Calculated properties

According to PET-MAD-S 1.6+D3(BJ) (machine-learned potential), C$_{30}$H$_{12}$O$_{4}$ [P$\bar{1}$] (remark: doubtful: the cell isn't fully relaxed) has a volume of 9.7 Å³/atom. In the lab, it shows a volume of 9.88 Å³/atom (298 K, diffraction).
According to r2SCAN+rVV10, C15H14N4O4 [P-1] has a volume of 9.2 Å³/atom.